1. PtNi3O6 (R3, rhombohedral): PBEsol+SOC total magnetic moment per atom 0.00 μB per atom
2. RbFe(SeO4)2 (P321): r2SCAN+U magnetic polarization J 0.30 T
3. α-Cu3V2O8 (P-1), (010) surface, ending in O (out of VO2) over VO (out of VO2) and CuO: DFT-r2SCAN filled surface-state level above Ev 0.15 eV, offset of the empty surface band minimum below the bulk CBM 0.20 eV, isotropic surface stress f (tensile positive) 0.7 N/m
4. MgInGa14 (Amm2, orthorhombic): DFT-r2SCAN 400–700 nm absorption cross section per volume of a sphere in water in the small-particle limit 3.4 μm²/μm³, 700–1350 nm absorption cross section per volume of a sphere in water in the small-particle limit 0.88 μm²/μm³
5. Nb2Ru3Sn2 (R3m, rhombohedral), positive charge carriers (holes): r2SCAN+SOC (remark: The undoped crystal's own electrons and holes change the coefficient by 10 μV/K or more up to 10¹⁸ per cm³ at 300 K, up to 10¹⁹ at 600 K and up to 10²⁰ at 900 K, and the second set's often at heavier doping and lower temperature too. Those values, of which some even have their sign reversed, hang on the gap, and on giving electrons and holes the same relaxation time. HSE06 gives these bands a gap of 0.69 eV) thermoelectric power (TEP) at 900 K with doping of 1e+18 per cubic centimetre -66 μV/K, thermoelectric power (TEP) at 900 K with doping of 1e+19 per cubic centimetre -26 μV/K, thermoelectric power (TEP) at 900 K with doping of 1e+20 per cubic centimetre 223 μV/K, thermoelectric power (TEP) at 900 K with doping of 1e+21 per cubic centimetre 149 μV/K
6. SbF3 (P212121): DFT-HSE06 calculated direct gap Eg^dir 6.06 eV, calculated band gap including spin-orbit coupling 6.00 eV, calculated direct gap Eg,dir with spin-orbit coupling included 6.00 eV [experiment: SbF3 (Ama2): optical gap 4.3 eV (UV-vis-NIR absorption edge)]
7. ordered Ge0.5Sn0.5S0.75Se0.25 (R3m, rhombohedral): DFT-PBEsol average volume per atom 22.1 Å³ per atom
8. interface between Cd(0001) and Ta3N5(110): r2SCAN+rVV10 with HSE06 band edges electron Schottky barrier 0.35 eV
9. MoSiGe (P3_212, trigonal), +0.75% biaxial strain in the (0001) plane: DFT-HSE06 cell length a 4.709 angstrom, lattice constant c 6.622 angstrom, density 7.703 g/cc, avg. NN distance rNN 2.587 angstrom, minimum first-shell distance around Si 2.586 angstrom, longest Si bond length in the first coordination shell 2.731 angstrom
10. olivine-type Mg2SiS4 (Pnma, orthorhombic), free carriers (electrons): r2SCAN+SOC thermoelectric power (TEP) at 900 K with doping of 1e+18 per cubic centimetre -580 μV/K, thermoelectric power (TEP) at 900 K with doping of 1e+19 per cubic centimetre -384 μV/K, thermoelectric power (TEP) at 900 K with doping of 1e+20 per cubic centimetre -205 μV/K, thermoelectric power (TEP) at 900 K with doping of 1e+21 per cubic centimetre -90 μV/K
11. CaMgIn (P4/nmm, tetragonal): DFT-r2SCAN lowest zone-center optical phonon frequency (negative if imaginary) 73.75 cm⁻¹
12. black orthorhombic CsPbI3: DFT (LDA) (remark: doubtful: it includes the strain energy of another functional's geometry) formation energy per atom -1.30 eV per atom [experiment: formation enthalpy -538.9 kJ/mol, or -1.117 eV/atom (solution calorimetry in DMSO)]
13. Bi2Ge3S6 (C2/m, monoclinic): DFT-HSE06 calculated direct gap Eg^dir 0.82 eV, calculated band gap including spin-orbit coupling 0.37 eV, calculated direct gap Eg,dir with spin-orbit coupling included 0.37 eV
14. La2Cu2GeSi (P-6m2), (0001) surface, ending in La over CuSi and, on the other side, ending in CuGe over La: DFT-r2SCAN γ_avg 1.60 J/m^2, average tensile surface stress (τ11 + τ22)/2 2.1 N/m
15. YInMo2O8 (P-3m1, trigonal): r2SCAN+U electron effective mass mn* (density of states) 3.8 m0, 300 K effective density of conduction-band states NC 1.9e+20 per cm³, CB1–CB2 separation 0.00 eV, mh* 2.6 m0, valence-band density-of-states effective mass 2.8 m0, 300 K effective density of valence-band states NV 1.2e+20 per cm³
16. CuGaTe0.75Se1.25 (I-42d), random alloy: DFT-HSE06 calculated band gap including spin-orbit coupling 1.14 eV, calculated bowing parameter b of the energy gap 0.71 eV
17. Cu3Al (P63/mmc), neutral Al-on-Cu antisite, 24-atom cell, Al-rich: PET-OMAD-S (machine-learned potential) energy of formation -0.39 eV
18. Lu3Si5 contact on Si(001), with interfacial Sr: DFT-r2SCAN interfacial energy γ 0.69 J/m^2
19. MoOBr2I2 (C2/m, monoclinic): rVV10 lowest zone-center optical phonon frequency (negative if imaginary) -57.49 cm⁻¹
20. CuMg2NiO4 (Imma): DFT-HSE06 calculated direct gap Eg^dir 3.66 eV, density 5.21 g/cc, energy relative to competing phases 50 meV/atom
21. RbVBr3 (P63/mmc), -0.75% uniaxial strain along [1-100]: DFT-PBEsol maximum atom-resolved spin moment 2.589 μ_B, strain energy per atom 0.161 meV/atom, axial stress under uniaxial loading (tensile positive) -0.202 GPa [experiment: unstrained RbVBr3 (P63/mmc): ordered moment 1.53 μB (for V, neutron diffraction)]
22. PtGeTe (Pca21), (100) surface, 12.5 Å film: DFT-HSE06 (remark: doubtful: it includes the strain energy of another functional's geometry) surface energy σ 0.92 J/m^2
23. Hg2CdTe2Se (Cmc2_1, orthorhombic): HSE06+SOC undoped thermopower at 300 K with ∇T along c -389 μV/K, undoped thermopower at 600 K with ∇T along c -203 μV/K, undoped thermopower at 900 K with ∇T along c -150 μV/K
24. Li2InGaO4 (I-4), at 3 GPa: DFT-PBEsol lowest zone-center optical phonon frequency (negative if imaginary) 148.6 cm⁻¹